First-principles data

an estimate of Ce³⁺'s light (r²SCAN+U ΔSCF and a learned potential's force constants, scaled to measurement) run on strontium orthoborate [R-3c, #167] finished: estimated energy of Ce³⁺'s 5d-4f emission = 3.13 eV
an estimate of Ce³⁺'s light (PBEsol ΔSCF and a learned potential's force constants, scaled to measurement) run on K2Ba3Mg2H12 [R-3m] finished: estimated energy of Ce³⁺'s 5d-4f emission = 2.22 eV
an estimate of Ce³⁺'s light (r²SCAN+U ΔSCF and a learned potential's force constants, scaled to measurement) run on Lu4Hf3O12 [P-1, #2] finished: estimated energy of Ce³⁺'s 5d-4f emission = 2.57 eV
an estimate of Ce³⁺'s light (PBEsol ΔSCF and a learned potential's force constants, scaled to measurement) run on La4Al6O15 [C2/c] finished: estimated energy of Ce³⁺'s 5d-4f emission = 3.51 eV